Q: What does B3PW91 give for tetragonal CuNaS in P4/nmm, No. 129?
A: The computed minimum direct energy gap is 1.952 eV.

Q: What does r2SCAN+U give for RaSrMnWO6 in F-43m?
A: The E_above_hull is 29 meV per atom and the crystallographic density D_x is 7.80 g/cm3.

Task: estimate the r2SCAN+rVV10 result for Ag(111) on top of HfO2(100) (polar orthorhombic hafnia structure) (remark: this method failed a lab check: a work of adhesion's change between two substrates).
Answer: ideal work of separation 0.690 J m⁻², effective work of adhesion min(W_sep, 2γ_metal) 0.685 J m⁻² and contact angle θ 117 degrees

Measurements on GeTe (R3m) find a shear modulus of 20 GPa (resonant ultrasound spectroscopy at room temperature). Measurements on GeTe (rhombohedral, R3m) find a Young's modulus of 58.5 GPa (ceramic, 300 K, derived from ultrasonic sound velocities).
Q: What does PET-MAD-S 1.6 (machine-learned potential) give for GeTe in P63/mmc?
A: The Voigt–Reuss–Hill shear modulus is 37.43 GPa, the VRH Young's modulus is 88.99 GPa, the elastic stiffness c11 is 80.84 GPa, the elastic stiffness c12 is 26.84 GPa, the elastic stiffness c13 is 31.03 GPa and the elastic stiffness c33 is 90.57 GPa.